Simulation summary

CdLa2O4 in C2/m | DFT-HSE06 | computed least direct gap 3.74 eV | computed band gap with spin-orbit coupling 3.74 eV
GaZn2LiSe4 in I-42m | DFT-HSE06 | computed least direct gap 2.81 eV
CoP2 in P21/c | B3LYP | computed least direct gap 1.05 eV [experimental value: band gap 0.34 eV (powder, temperature dependence of resistivity)]
cubic La2O3 in Ia-3 | DFT-HSE06 | computed least direct gap 5.12 eV | density 5.93 g/cm³ | energy above competing phases -484 meV/atom [experimental value: density 5.898 g/cm³ (cubic); La2O3 (C-form, Ia-3): optical gap 5.6 eV (film, onset of strong absorption, UV absorption edge)]
Ca2SeF2 in I4/mmm | DFT-HSE06 | computed least direct gap 4.09 eV | computed band gap with spin-orbit coupling 3.66 eV
Ba3PuRe2N8 in P-3m1 | DFT-HSE06 | computed least direct gap 2.08 eV
KNa5As2 in Immm | DFT-HSE06 | computed least direct gap 0.31 eV
Ti2Mg6O9 in C2/m | r2SCAN+U | computed least direct gap 1.60 eV
HfCrF6 in I4/mmm | r2SCAN+U | computed least direct gap 1.87 eV | computed band gap with spin-orbit coupling 1.79 eV
Pb2MnPuO6 in C2/m | r2SCAN+U | computed least direct gap 1.69 eV | computed band gap with spin-orbit coupling 1.61 eV
SrS3 in Aea2 | DFT-HSE06 | computed least direct gap 2.02 eV
PbNa2P2O7 in P-1 | DFT-HSE06 | computed least direct gap 5.62 eV | computed band gap with spin-orbit coupling 5.30 eV | computed least direct gap with spin-orbit coupling 5.30 eV